First-principles data

CaCuGe2O6 in C2/c by HSE -> calculated minimum direct band gap 3.80 eV
SrAlTaO5 in C2/c by HSE -> calculated minimum direct band gap 5.63 eV
ordered Sr0.75Ca0.25HfO3 in Pm by HSE -> calculated minimum direct band gap 5.91 eV, mass per unit volume 7.47 g cm⁻³, energy relative to the most stable decomposition products 7 meV/atom
YAlCO in P63mc by GW (G₀W₀@r2SCAN) -> calculated minimum direct band gap 3.40 eV, quasiparticle weight at the valence band maximum 0.77, CBM quasiparticle weight Z 0.80, calculated band-gap energy (incl. SOC) 2.53 eV, calculated min. direct gap (incl. SOC) 3.40 eV
Ag2HgGeTe4 in I-4 by HSE -> calculated minimum direct band gap 0.55 eV
RbSmS2 in R-3m by HSE (remark: 4f levels left out) -> calculated minimum direct band gap 3.72 eV
Sr3ScTiO6 in R-3c by r²SCAN -> calculated minimum direct band gap 0.75 eV
ZnPt3S4 in P-43n by r2SCAN+rVV10 -> calculated minimum direct band gap 0.37 eV
MgNi2O4 in I41/amd by HSE -> calculated minimum direct band gap 2.20 eV
BaYZn3GaO7 in P63mc by HSE -> calculated minimum direct band gap 4.02 eV, calculated band-gap energy (incl. SOC) 4.01 eV
ZnGaPS in R3m by r²SCAN -> calculated minimum direct band gap 2.36 eV
C15H8BrNS2 in P-1 by HSE -> calculated minimum direct band gap 2.84 eV, calculated band-gap energy (incl. SOC) 2.84 eV
Nd3N2SeBr in Pnma by HSE (remark: 4f levels left out) -> calculated minimum direct band gap 1.84 eV
Na3TmBi2Se6 in C2/m by HSE (remark: 4f levels left out) -> calculated minimum direct band gap 2.62 eV
C32H28Cl4CuN6O2 in P-1 by HSE -> calculated minimum direct band gap 3.26 eV
AgBiCr4O14 in I4 by HSE -> calculated minimum direct band gap 3.21 eV, calculated band-gap energy (incl. SOC) 3.00 eV, calculated min. direct gap (incl. SOC) 3.03 eV
CaMg2WO6 in R3 by r²SCAN -> calculated minimum direct band gap 3.84 eV, calculated band-gap energy (incl. SOC) 3.66 eV
NaEuPS4 in P21/m by HSE -> calculated minimum direct band gap 2.11 eV
C8H16Br2S2Se in C2/c by HSE -> calculated minimum direct band gap 3.14 eV, calculated band-gap energy (incl. SOC) 3.10 eV
CsKTcO4 in P21/m by HSE -> calculated minimum direct band gap 1.67 eV
Ba5In4Te4S7 in Imm2, on the r2SCAN+rVV10 structure by PBE0 -> calculated minimum direct band gap 2.70 eV [experiment: band gap = 2.13 eV (optical absorption edge)]
SrTaO2N in Ama2 by HSE -> calculated minimum direct band gap 2.20 eV, calculated band-gap energy (incl. SOC) 2.04 eV, calculated min. direct gap (incl. SOC) 2.09 eV [experiment: SrTaO2N (perovskite, I4/mcm): optical gap = 2.1 eV (powder, from absorption onset wavelength, diffuse reflectance); SrTaO2N (tetragonal perovskite, I4/mcm): band gap = 2.1 eV (powder, diffuse reflectance)]
Yb2GaAsO6 in C2/m by HSE -> calculated minimum direct band gap 0.39 eV
BeAlPTe in R3m by HSE -> calculated minimum direct band gap 3.11 eV, calculated band-gap energy (incl. SOC) 2.02 eV, mass per unit volume 3.78 g cm⁻³, energy relative to the most stable decomposition products 20 meV/atom